Computed values

sphalerite-type cadmium(II) selenide, +3% biaxial strain in the (111) plane
functional: bond-order (force field)
V/N: 28.6 Å³ per atom
experiment: unstrained CdSe (P63mc): volume = 28.05 Å³/atom (diffraction)

MgRhSi (Pnma)
functional: r²SCAN
remark: metallic, and in good metals electrons carry most of the heat
Pugh ratio (K/G): 2.37
longitudinal speed of sound: 6.19 km s⁻¹
transverse wave speed c_T: 3.22 km s⁻¹
average speed of sound: 3.60 km s⁻¹
Debye characteristic temperature: 432 K
lower limit of lattice thermal conductivity: 1.1 W m-1 K-1

rhombohedral CdGaSbS (R3m, rhombohedral), at 600 K
functional: r2SCAN+rVV10
frequency ω at which the normalized cumulative κ_L reaches 50%: 35 cm-1
frequency ω at which the normalized cumulative κ_L reaches 90%: 78 cm-1

monoclinic Bi6ZnO7(PO4)2 (C2, monoclinic), interstitial Bi
functional: HSE
remark: further charges may be stable
triple donor level (3+/2+) above E_v: 2.39 eV
triple donor level (3+/2+) below E_c: 1.67 eV
double donor level (2+/1+) above E_v: 3.00 eV
double donor level (2+/1+) below E_c: 1.06 eV

cubic zirconium trialuminide
functional: r²SCAN
mass density: 4.194 g/cm3
mean nearest-neighbour distance: 2.889 Å
length of lattice vector a: 4.085 Å
Zr-site bond length averaged over the 12 nearest neighbours: 2.889 Å
experiment: a = 4.073 Å (L1_2, metastable cubic phase); ZrAl3 (tetragonal, I4/mmm): density = 4.1 g/cm³

Sr2NiPt3Si4 (P-4m2)
functional: GGA-PBEsol
density of states within about 0.2 eV of the Fermi energy: 0.481 states/eV per atom
Voigt–Reuss–Hill shear modulus: 43.70 GPa
isotropic Young's modulus in the Voigt–Reuss–Hill (VRH) scheme: 117.4 GPa
elastic stiffness c11: 187.2 GPa
elastic stiffness c12: 75.62 GPa
elastic stiffness c13: 104.6 GPa

monoclinic ZrSn2Cl8 (C2/m, monoclinic), recoil-free γ-ray resonance absorption by tin-119
functional: r2SCAN+rVV10
Sn Mössbauer shift δ (w.r.t. CaSnO3 or SnO2): 4.22 mm/s
nuclear quadrupole splitting of Sn: 0.91 mm/s
EFG V_zz (Sn): -9.60 ×10²¹ V/m²
Sn quadrupolar asymmetry parameter η_Q: 0.96

triclinic Ca2Mn(PO4)2·2H2O (P-1, triclinic)
functional: r2SCAN+U shifted to the HSE06 gap
static refractive index n(0): 1.65
high-frequency dielectric constant: 2.73
real part of the complex refractive index at 589 nm: 1.67
long-wavelength refractive-index anisotropy: 0.024
birefringence at 589 nm: 0.024
Abbe coefficient: 72
experiment: refractive index = 1.644 (fairfieldite, at 589 nm, single tabulated value)

tetragonal AgCuZnGeTe4 (I-4, tetragonal)
functional: HSE
calculated energy band gap: 0.94 eV

tetragonal Y5Ga2Bi (I4/mcm, tetragonal)
functional: r²SCAN
CIELAB lightness L*: 72
CIELAB a* (+ red, − green): 4
CIELAB b* (+ yellow, − blue): 10
C* value in CIELAB color space: 11

trigonal Na2PtC2 (P-3m1, trigonal), free carriers (electrons)
functional: r2SCAN + spin-orbit coupling
remark: The undoped crystal's own electrons and holes change the coefficient by 10 μV/K or more up to 10¹⁸ per cm³ at 300 K, up to 10¹⁹ at 600 K and up to 10²⁰ at 900 K, and the second set's often at heavier doping and lower temperature too. Those values hang on the gap, and on giving electrons and holes the same relaxation time. r2SCAN usually makes a gap too narrow. HSE06 gives these bands a gap of 0.62 eV
S at carrier concentration 1e+18 cm⁻³ and T = 600 K: -74 μV K⁻¹
S at carrier concentration 1e+19 cm⁻³ and T = 600 K: -122 μV K⁻¹
S at carrier concentration 1e+20 cm⁻³ and T = 600 K: -115 μV K⁻¹

Rb2PbCl6(100) covered by ZrSi2(010)
functional: r2SCAN+rVV10
minimum interfacial distance: 2.42 Å

Mn5Co6Al (Cmmm)
functional: r²SCAN
mass density: 7.95 g/cm3
decomposition energy ΔE_d (compound minus competing phases): 50 meV/atom
crystal binding energy relative to isolated atoms: 4.20 eV/atom
density of states at the Fermi energy: 0.58 per eV per atom

tetragonal Y3AgAu2 (P4/mmm, tetragonal)
functional: r²SCAN
partial DOS of Y 4d states at E_F per eV and Y atom: 0.67
partial DOS of Ag 4d states at E_F per eV and Ag atom: 0.051
partial DOS of Au 5d states at E_F per eV and Au atom: 0.077

rhombohedral CaTaN2 (R-3m, rhombohedral)
functional: r²SCAN
K_0: 215 GPa

ilmenite-type zinc tin trioxide (R-3, rhombohedral), free carriers (electrons)
functional: HSE06 + spin-orbit coupling
maximum S²σ/τ at 300 K: 2.0 ×10¹⁰ W/(m K² s)
maximum S²σ/τ at 600 K: 5.6 ×10¹⁰ W/(m K² s)
maximum S²σ/τ at 900 K: 10 ×10¹⁰ W/(m K² s)